Computed values

At the r²SCAN+rVV10 level, CsGa(CN2)2 [I4/mcm, no. 140] shows a mass density of 3.24 g/cm3, a decomposition energy (negative if stable) of 50 meV atom⁻¹ and an atomisation energy per atom of 5.14 eV atom⁻¹.
At the r²SCAN+rVV10 level, Mg2(OH)4·7H2O [P2] shows a volume of 9.2 Å³/atom.
At the r2SCAN meta-GGA level, BiBO3 (bismuth orthoborate) [R3m, no. 160] shows an enthalpy of formation of -1.94 eV atom⁻¹.
Measurements on UCo (I213) find a density of 15.37 g/cm³ (body-centered cubic). According to r2SCAN meta-GGA, UCo [I213] has a mass density of 16.09 g/cm3, an atomisation energy per atom of 5.22 eV atom⁻¹ and a DOS at the Fermi level of 0.837 per eV per atom.
At the HSE06@PBE level, the B1 caesium fluoride (110) surface (8.4 Å film) shows a surface electron affinity (EA) of 0.66 eV.
According to r²SCAN+rVV10, BaLaCuS3 [Cmcm, no. 63] has a mass density of 4.87 g/cm3, a decomposition energy (negative if stable) of 19 meV atom⁻¹ and an atomisation energy per atom of 5.30 eV atom⁻¹.
According to an independent-particle absorption spectrum (r²SCAN+rVV10, shifted to G0W0's gap), AlSnO3 [P-31m, no. 162] has a calculated absorption onset relative to the band gap of 0.02 eV.
At the PBEsol+DMFT at 600 K with no U on the anions level, NiF3 (nickel(III) fluoride) [R-3, no. 148] (double counting: following, kelvin: 600) shows a magnetic-ion character at the poorer band edge in DMFT, set to 0 if gapless or if a wide band determines the gap of 5 %.
At the DFT (PBEsol) level, TiTaC2 [P4/mmm, no. 123] shows a resistivity ρ at 300 K of 13.6 uOhm cm.
At the DFT (PBEsol) level, YbNi2P2 [I4/mmm, no. 139] shows a resistivity ρ at 300 K of 10.1 uOhm cm.
At the r²SCAN+rVV10, from the optical spectrum level, ScMgH4 [P4/mmm, no. 123] shows a plasma frequency of the Drude term of 4.10 eV.
In experiments on InP (F-43m), the surface energy is 0.86 J/m² (single crystal, (110) face, indentation bend fracture). At the MACE-MPA-0 (machine-learned potential) level, the rock salt indium(III) phosphide (001) surface (8.2 Å film) shows an E_surf of 0.29 J/m².
At the r2SCAN meta-GGA level, CaPaRu2 [Fm-3m, no. 225] shows a mass density of 10.21 g/cm3, an atomisation energy per atom of 5.45 eV atom⁻¹ and a DOS at the Fermi level of 0.55 per eV per atom.
According to DD-RSH-CAM with spin-orbit coupling, rock salt barium sulphide [Fm-3m, no. 225] has a calculated minimum direct energy gap less the fundamental gap with the dielectric-dependent range-separated hybrid DD-RSH-CAM of 0.08 eV.
At the HSE06 hybrid DFT level, Rb2PdF6 [Fm-3m] shows an enthalpy of formation of -2.20 eV atom⁻¹.
According to r2SCAN meta-GGA, Na2NiO2 [Immm] has a net magnetization of 0.00 Bohr magnetons per atom.
At the PBEsol, quasi-harmonic to first order level, skutterudite LaRu4P12 shows an α_L (directional mean, 300 K, PBEsol) of 6.3 ×10⁻⁶ K⁻¹, an average linear thermal expansion coefficient from 300 to 1000 K calculated with PBEsol of 7.2 ×10⁻⁶ K⁻¹, a PBEsol Grüneisen parameter γ at 300 K of 1.43 and a thermal pressure coefficient αK_T at 300 K (PBEsol) of 3.30 MPa/K.
In the lab, TiCl3 (R-3) shows a volume of 24.04 Å³/atom (diffraction). According to DFT (PBE), TiCl3 [P63/mcm] has a volume of 31.3 Å³/atom.
At the PBE+D3(BJ) level, a sheet of TaSe2 [P63/mmc] (5 layers) shows an energy of cleavage of 0.58 J/m².
At the r2SCAN meta-GGA level, Hg2PuF8 [C2, no. 5] shows an enthalpy of formation of -2.62 eV atom⁻¹.
Experimentally, TlYSe2 (R-3m) has a = 4.2, c = 23.26 Å (α-NaFeO2 type). Experimentally, TlYSe2 (monoclinic) has a density of 6.34 g/cm³ (X-ray). At the DFT (PBEsol) level, TlYSe2 [R-3m] shows a mass density of 6.744 g/cm3, an average nearest-neighbor distance ⟨d_NN⟩ of 2.951 Å, a lattice parameter a of 4.106 Å, a lattice parameter c of 22.83 Å and a mean distance between the thallium site and the 6 closest atoms of 3.247 Å.
According to r2SCAN meta-GGA, LiCuSe [P4/nmm, no. 129] has a mass density of 4.99 g/cm3 and an atomisation energy per atom of 3.38 eV atom⁻¹.
According to r²SCAN+rVV10, RbOsOF4 [C2/m, no. 12] has a bulk elastic modulus of 48 GPa.
According to DFT (PBEsol), β-Sn [I41/amd] (+3% biaxial strain in the (001) plane) has an ε_zz (z normal to the (001) plane) of -1.745 %.